First-principles data

Formula	Symmetry	System	observed	Functional	Remark	Calculated band-gap energy [eV]
Bi3Rb3Te2SSe3	No. 8	-	-	DD-RSH-CAM	-	1.69
Er2SiO4Se	No. 57	-	-	DFT-HSE06	4f levels left out	3.72
SnPd2Ag3	No. 5	under 2.5 GPa pressure	-	r2SCAN+SOC	-	0.00
Sn2NbSe3S3	No. 146	-	-	HSE06+D3(BJ)	-	0.00
Y6P2Se3S	C2/m	-	-	DFT-HSE06	-	0.00
Ce5AmP6	C2/m	-	-	DFT-HSE06	-	0.00
wurtzite CdS	P63mc	-1% uniaxial strain along [11-20]	unstrained CdS (P63mc): band gap 2.5 eV	RS-DDH	-	2.26
chalcopyrite copper indium telluride	-	uniaxial [001] strain of -0.75%	unstrained CuInTe2 (chalcopyrite, I-42d): band gap 0.95 eV (298 K)	DFT (LDA)	-	0.00
silver diphosphide (AgP2)	No. 14	-	-	DFT-HSE06	-	1.23
HgScRbBr6	No. 149	-	-	HSEsol	-	3.10
ZnHoAsO	No. 129	-	-	DFT-HSE06	4f levels left out	1.76
C6H4BrNO	P21	at 8 GPa	-	DFT (LDA)	-	0.75
NaMgAs	P4/nmm	-	-	G0W0 with spin-orbit coupling	-	2.27
FeGe3Se2Te2	Cm	-	-	DFT (LDA)	not the ground state	0.00
aluminum nitride (AlN)	-	-	band gap 6.2 eV (2H, 300 K)	DFT-HSE06	-	5.63
Pb5Se2Te3(1 0 0) slab	No. 139	thickness t = 6.7 Å	-	HSE12	-	0.00